Measured properties

## MgPb2TeO6 (cubic, Fm-3m, 40 atoms per cell, powder, 298 K)
Measured results
unit cell volume: 510.8 Å³, or 12.77 Å³ per atom

## PrBr3 (Y(OH)3 type, P63/m, 8 atoms per cell)
Measured results
unit cell volume: 239.1 Å³, or 29.88 Å³ per atom

## PrOs4As12 (Im-3, Z = 2, X-ray diffraction)
Measured results
unit cell volume: 620.9 Å³, or 18.26 Å³ per atom

## CaC2 (tetragonal, I4/mmm, 6 atoms per cell)
Measured results
unit cell volume: 95.99 Å³, or 16.00 Å³ per atom

## CaSiPt (P213, Z = 4)
Measured results
unit cell volume: 252.4 Å³, or 21.04 Å³ per atom

## Na3NpO4 (Fmmm, Z = 8, 298 K, diffraction)
Measured results
unit cell volume: 857.9 Å³, or 13.41 Å³ per atom

## Ba3NiTa2O9 (1:2 ordered hexagonal perovskite, P-3m1, Z = 1)
Measured results
unit cell volume: 202.9 Å³, or 13.53 Å³ per atom

## ZrNi2Ga (cubic L2_1 Heusler, Fm-3m, 16 atoms per cell, powder X-ray diffraction)
Measured results
unit cell volume: 226.8 Å³, or 14.17 Å³ per atom

## TaS2 (P63/mmc, 6 atoms per cell, powder XRD)
Measured results
unit cell volume: 114.8 Å³, or 19.13 Å³ per atom

## CeOs4As12 (filled skutterudite, Im-3, Z = 2)
Measured results
unit cell volume: 620.6 Å³, or 18.25 Å³ per atom

## CsGeBr3 (R3m, hexagonal axes, Z = 3, powder X-ray diffraction)
Measured results
unit cell volume: 539.9 Å³, or 35.99 Å³ per atom

## KMnF3 (cubic perovskite, Pm-3m, Z = 1, 293 K)
Measured results
unit cell volume: 73.35 Å³, or 14.67 Å³ per atom

## Na2MgSiO4 (Pna21, Z = 4, 293 K, diffraction)
Measured results
unit cell volume: 404.2 Å³, or 12.63 Å³ per atom

## OsTe2 (C2 (pyrite type), Pa-3, Z = 4, diffraction)
Measured results
unit cell volume: 259.7 Å³, or 21.64 Å³ per atom

## VIr3 (Pm-3m, 4 atoms per cell, diffraction)
Measured results
unit cell volume: 55.39 Å³, or 13.85 Å³ per atom

## Cr3GeN (tetragonal, P-421m, 10 atoms per cell, X-ray diffraction)
Measured results
unit cell volume: 115.9 Å³, or 11.59 Å³ per atom

## H10C5NClO (P212121, Z = 4, 200 K, diffraction)
Measured results
unit cell volume: 692.5 Å³, or 9.62 Å³ per atom

## C3H6O3N2 (P21/c, Z = 4, 200 K, diffraction)
Measured results
unit cell volume: 548.6 Å³, or 9.80 Å³ per atom

## Be (hcp, P63/mmc, 2 atoms per cell)
Measured results
unit cell volume: 16.21 Å³, or 8.10 Å³ per atom

## Ca2B8H2O15 (P-1, 54 atoms per cell, diffraction)
Measured results
unit cell volume: 528.8 Å³, or 9.79 Å³ per atom

## USb2 (Cu2Sb type, P4/nmm, Z = 2)
Measured results
unit cell volume: 160.5 Å³, or 26.75 Å³ per atom

## Ca2SiO4 (P21/c, Z = 4, diffraction)
Measured results
unit cell volume: 346.3 Å³, or 12.37 Å³ per atom

## AgBr (Fm-3m, 8 atoms per cell, diffraction)
Measured results
unit cell volume: 192.3 Å³, or 24.04 Å³ per atom

## CuHgSBr (Pbam, 32 atoms per cell, diffraction)
Measured results
unit cell volume: 759.7 Å³, or 23.74 Å³ per atom

## RhAs (Pnma, Z = 4)
Measured results
unit cell volume: 121.4 Å³, or 15.17 Å³ per atom

## Na5Pr(WO4)4 (I41/a, Z = 4, 300 K, powder XRD)
Measured results
unit cell volume: 1540 Å³, or 14.81 Å³ per atom

## Sm (R-3m, hexagonal axes, 9 atoms per cell)
Measured results
unit cell volume: 298.1 Å³, or 33.12 Å³ per atom

## IrIn3 (P42/mnm, Z = 4, single crystal, single-crystal XRD)
Measured results
unit cell volume: 351.7 Å³, or 21.98 Å³ per atom

## Mg2Lu (MgZn2 type, P63/mmc, 12 atoms per cell)
Measured results
unit cell volume: 298.7 Å³, or 24.89 Å³ per atom

## Sr3Co2(ClO2)2 (I4/mmm, Z = 2, 298 K)
Measured results
unit cell volume: 357.8 Å³, or 16.26 Å³ per atom

## MnSe (alpha, NaCl type, Fm-3m, Z = 4, 450 K)
Measured results
unit cell volume: 164.1 Å³, or 20.51 Å³ per atom

## EuNiGe3 (BaNiSn3-type tetragonal, I4mm, 10 atoms per cell, 300 K, powder XRD)
Measured results
unit cell volume: 185.8 Å³, or 18.58 Å³ per atom